{"compound": "RbHgRhF₆", "space_group": "#149", "method": "r²SCAN shifted to the HSE06 gap", "refractive index at long wavelengths": 1.58, "electronic permittivity": 2.50, "refractive index at 589 nm": 1.61, "birefringence at long wavelengths": 0.102, "birefringence at 589 nm": 0.128, "Abbe number": 22}
{"compound": "MnGa₂TeS₃", "space_group": "#1", "method": "DFT-r2SCAN", "field gradient Vzz (Mn) [×10²¹ V/m²]": 2.73, "field gradient's asymmetry (Mn)": 0.98, "quadrupole coupling size (Mn) [MHz]": 21.8, "highest NQR line (Mn) [MHz]": 5.78, "field gradient Vzz (Te) [×10²¹ V/m²]": -33.4, "field gradient's asymmetry (Te)": 0.67}
{"compound": "AgHgSI", "space_group": "#51", "method": "r²SCAN+rVV10", "mean phonon frequency (Ag) [cm-1]": 64, "mean phonon frequency (Hg) [cm-1]": 68, "mean phonon frequency (S) [cm-1]": 264, "mean phonon frequency (I) [cm-1]": 70}
{"compound": "Ba₈IrPtAu₂", "space_group": "#10", "method": "DFT-r2SCAN", "plasma frequency [eV]": 1.93, "rms Fermi velocity [×10⁵ m/s]": 3.79, "lowest plasma frequency [eV]": 1.76, "highest plasma frequency [eV]": 2.02}
{"compound": "AlP0.369As0.631", "space_group": "F-43m", "system": "random alloy", "method": "DFT-r2SCAN", "energy of formation [eV per atom]": -0.67}
{"compound": "ScGaO3", "space_group": "P63cm", "method": "DFT-HSE06", "theoretical band gap [eV]": 4.99}
{"compound": "C₁₂H₁₃ClN₂O₄", "space_group": "#4", "method": "DFT-HSE06", "theoretical band gap [eV]": 3.87}
{"compound": "MgCu2-type HfMo₂", "method": "r²SCAN0", "energy of formation [eV per atom]": -0.16, "measured": "formation enthalpy -19.2 kJ/mol (powder, high-temperature direct synthesis calorimetry)"}
{"compound": "CuInSe₂(110) [I4̄2d] on top of BiInO₃(100) [Pna2₁]", "method": "r²SCAN+rVV10 with HSE06 band edges", "valence offset (film less substrate) [eV]": 1.75}
{"compound": "SrHfN2", "space_group": "Pna21", "method": "a fit to the RPA's screening (on r²SCAN's bands)", "inverse range of the screening [Å⁻¹]": 1.32}
{"compound": "Co(H2PO4)2·2H2O", "space_group": "P21/c", "method": "DFT-HSE06", "theoretical band gap [eV]": 5.12}
{"compound": "thortveitite-type magnesium diarsenate", "method": "DD-r²SCANH with spin-orbit coupling", "excess of the least direct gap over the band gap by DD-r2SCANH [eV]": 0.00}
{"compound": "C₁₂H₂₀N₆O₂", "space_group": "#2", "method": "r²SCAN+rVV10", "energy above hull [meV/atom]": 142, "cohesive energy [eV/atom]": 4.56, "density [g/cm³]": 1.44}
{"compound": "Ti₃Mn₃Ge₂Si", "space_group": "#189", "method": "DFT-r2SCAN", "elastic constant (C11) [GPa]": 225, "elastic constant (C12) [GPa]": 52.6, "elastic constant (C13) [GPa]": 83.7, "elastic constant (C33) [GPa]": 186, "elastic constant (C44) [GPa]": 102}
{"compound": "Mg₃PdZn", "space_group": "#12", "method": "DFT-r2SCAN", "energy of formation [eV per atom]": -0.33}
{"compound": "Fe(N2H5)2(SO4)2", "space_group": "P-1", "method": "DFT-HSE06", "electronic permittivity": 2.55, "refractive index": 1.60, "birefringence": 0.030, "reflectance below the gap": 0.053, "electronic polarisability [Å³ per formula unit]": 17.4}
{"compound": "La₃Au₃Sb₄", "space_group": "#220", "method": "DFT-r2SCAN", "net moment [μB per atom]": 0.00}
{"compound": "ScV₃O₉", "space_group": "#15", "method": "DFT-r2SCAN", "percent change of axes for 1 percent of volume (a)": 0.45, "percent change of axes for 1 percent of volume (b)": 0.14, "percent change of axes for 1 percent of volume (c)": 0.46}
{"compound": "GeO₂(101̄1) [P3₁21] on top of RbH(110) [Fm3̄m]", "method": "r²SCAN+rVV10 with HSE06 band edges", "valence offset (film less substrate) [eV]": -2.52, "conduction offset (film less substrate) [eV]": -0.99}
{"compound": "Ag₂S₃", "space_group": "#43", "system": "conduction electrons", "method": "HSE06+SOC", "highest power factor over relaxation time (300 K) [×10¹⁰ W/(m K² s)]": 11, "highest power factor over relaxation time (600 K) [×10¹⁰ W/(m K² s)]": 29, "highest power factor over relaxation time (900 K) [×10¹⁰ W/(m K² s)]": 43}
{"compound": "NbAgZn2", "space_group": "P4/mmm", "method": "DFT-r2SCAN", "states at the Fermi level per eV per atom of its element (Nb 4d)": 0.79, "states at the Fermi level per eV per atom of its element (Ag 4d)": 0.038, "states at the Fermi level per eV per atom of its element (Zn 3d)": 0.011}
{"compound": "LiYSe₂", "space_group": "#164", "method": "PET-OMAD-S+D3(BJ) (machine-learned potential)", "lowest optical phonon at the zone centre (negative if imaginary) [cm⁻¹]": 128.7}
{"compound": "Fr₄USe₄", "space_group": "#121", "method": "r²SCAN+rVV10", "magnetisation [T]": 0.057}
{"compound": "CoNiAg2Al6", "space_group": "Amm2", "method": "PET-OMat-S (machine-learned potential)", "lowest optical phonon at the zone centre (negative if imaginary) [cm⁻¹]": -78.89}